Crystal & Space group & Theory & Result & expt. \\
\hline
dolomite CaMg(CO3)2 & R-3 & r2SCAN+rVV10 & κ$_{lat}$ along the a axis at 300 K from the phonon Boltzmann equation in r2SCAN 7.91 W/mK; b-axis lattice thermal conductivity at 300 K from the Boltzmann transport equation with r2SCAN 7.91 W/mK; phonon thermal conductivity along the c axis at 300 K from r2SCAN Boltzmann transport calculations 6.43 W/mK; mean free path above which phonons carry half of the heat at 300 K (Boltzmann transport, r²SCAN) 19.2 nm; isotopically pure average lattice thermal conductivity at 300 K (r2SCAN, BTE) 7.46 W/mK; four-phonon scattering rate of heat-carrying phonons normalized to their total rate at 300 K (Boltzmann equation, r2SCAN functional) 14.4 % & thermal conductivity 4.7 W/(m K) (dolomite, single crystal, in the basal plane, 298 K), thermal conductivity 4.3 W/(m K) (dolomite, single crystal, along c, 298 K) \\
AgGaTe$_{2}$ & No. 122 & r2SCAN+rVV10 & mean atomic volume 30 Å^3/atom & volume 29.51 Å³/atom (diffraction) \\